Compound; Space group; System; Method; Remark; Result; lab value
tetragonal SrCa4Sn15; P4/mmm; -; r²SCAN; -; states at the Fermi level 0.23 per eV per atom; -
beta′-AgZn; Pm-3m; -; r²SCAN; -; "rms displacement along one axis at 0 K (Ag) 0.045 Å; rms displacement along one axis at 0 K (Zn) 0.051 Å"; -
TaMo5; Cmmm; -; r²SCAN; -; "elastic constant (C11) 415 GPa; elastic constant (C12) 214 GPa; elastic constant (C13) 156 GPa; elastic constant (C22) 421 GPa; elastic constant (C23) 154 GPa; elastic constant (C33) 478 GPa"; -
monoclinic RhSnTe; P21/c; (010) plane strained biaxially by -1.5%; r²SCAN; -; "energy relative to the unstrained cell 6.806 meV/atom; mean in-plane stress, positive in tension -3.214 GPa"; -
tetragonal CaPt3As; P4/nmm; (001) face; the study of adsorption in HSE06+D4 (starting from r2SCAN's structures); -; adsorption energy of S by HSE06+D4 -2.153 eV; -
rhombohedral SrB2PtO6; R-3; biaxially strained by +3% in the (11-20) plane, cell otherwise fixed; PBEsol; -; "lowest optical phonon at the zone centre (negative if imaginary) 98.41 cm⁻¹; mean electronic relative permittivity 4.556; long-wavelength refractive index (mean over directions) 2.134"; -
Pm-3m BaNbO3(100) on Fm-3m Cu(111), fit 3; -; -; r2SCAN+rVV10; -; "work of separation 1.54 J/m²; shortest distance across 3.14 Å; contact potential -2.67 eV"; -
Rb2WSCl5; I4mm; -; r2SCAN+U+rVV10; -; net moment 0.00 μB/atom; -
CuAu-ordered GaAlN2; P-4m2; silicon atom occupying an aluminum lattice site; r2SCAN with HSE06 band edges; -; "transition level above valence band (+1/0) 4.12 eV; transition level below conduction band (+1/0) 0.05 eV"; -
trigonal Ti2W; P-3m1; -; r²SCAN; -; sizes of spin moments (with spin-orbit coupling, Ti) 0.44 μB; -
tetragonal Rh2TiSn; I4/mmm; -; r²SCAN; -; energy of formation -0.78 eV/atom; -
orthorhombic Ba2ZnAs2; Cmc21; -; r2SCAN+rVV10; -; "elastic constant (C11) 91.7 GPa; elastic constant (C12) 25.2 GPa; elastic constant (C13) 20.4 GPa; elastic constant (C22) 47.6 GPa; elastic constant (C23) 28.2 GPa; elastic constant (C33) 46.0 GPa"; -
pyrite-type GeO2; -; -; r²SCAN; -; volume 8.6 Å³/atom; GeO2 (P42/mnm): volume = 9.26 Å³/atom (diffraction)
rhombohedral LiSnAs; R-3m; (10-10) plane strained biaxially by -1%; r²SCAN; without LO-TO splitting; top optical phonon 342 cm-1; -
monoclinic MgV6O15; Cm; -; r2SCAN+U; -; "log moment slope with log volume -0.01; hydrostatic bulk modulus 79.7 GPa"; -
trigonal Ca3Al3NbSi2O14; P321; fluorine atom occupying an oxygen lattice site, Wyckoff 2d, x = 1/3, y = 2/3, z = 0.78; r2SCAN with HSE06 band edges; further charges may be stable; emission width at 300 K (hole capture at charge 0) 0.76 eV; -
InCu; Cmcm; -; mBEEF; -; "density of states within about 0.2 eV of the Fermi level 0.335 states/eV per atom; mean Fermi velocity 10.99 10⁵ m/s"; -
Co(IO3)2; P21; -; r²SCAN; -; net moment 0.33 μB/atom; -
orthorhombic CSi5; Imm2; -; LDA; -; density of states within about 0.2 eV of the Fermi level 0.066 states/eV per atom; -
a-SiO2; -; phosphorus atom occupying a silicon site, site-averaged; HSE06; "this method failed its lab check; a learned potential made the glass; HSE06 spreads holes too much in silica"; "transition level above valence band (+1/0) 5.82 eV; transition level below conduction band (+1/0) 1.67 eV; transition level above valence band (0/-1) 5.07 eV; transition level below conduction band (0/-1) 2.43 eV; transition level above valence band (+1/-1) 5.44 eV; transition level below conduction band (+1/-1) 2.05 eV"; -
SnNb3S6; P6322; -; r²SCAN; -; states at Fermi level with spin-orbit coupling 0.29 per eV per atom; -
hexagonal DyPdPb; P-62m; -; r²SCAN; -; "wavelength (dip in reflectance) 480 nm; reflectance (dip in reflectance) 43 %"; -
rhombohedral BaPd2Au; R-3m; (10-10) face, 6.7 Å thin film; r²SCAN; -; surface energy 1.06 J/m2; -
monoclinic Ag2AuZn6; C2/m; -; r²SCAN; -; "permittivity at 633 nm (ε1) -22; permittivity at 633 nm (ε2) 11"; -
CuTi4N2S; P-6m2; -; r²SCAN; -; "interband ε2 (3 eV) 12; interband ε2 (5 eV) 8.1"; -
monoclinic YSbO4; C2/c; -; r²SCAN; -; bulk modulus 152 GPa; -
Sc3PdGa3; C2/m; -; r²SCAN; -; "field gradient Vzz (Pd) 6.64 ×10²¹ V/m²; field gradient's asymmetry (Pd) 0.46; quadrupole coupling size (Pd) 106 MHz; highest NQR line (Pd) 30.6 MHz"; -
BeS(110) [F-43m] on KZnF3(110) [Pm-3m]; -; -; r2SCAN+rVV10 with HSE06 band edges; -; "valence offset (film less substrate) 2.54 eV; conduction offset (film less substrate) 0.24 eV"; -
tetragonal NiCu6Ga; I4/mmm; -; r²SCAN; -; bulk modulus 165 GPa; -
tetragonal AgHg2AlTe4; I-42m; -; HSE06; -; energy of formation -0.39 eV/atom; -
rock salt AgCl; Fm-3m; (001) face, 13.6 Å thin film; LDA; -; surface electron affinity 5.04 eV; AgCl (Fm-3m): surface electron affinity = 3 eV
ZnBeTe2; Pna21; -; r2SCAN+rVV10; -; bulk modulus 56 GPa; -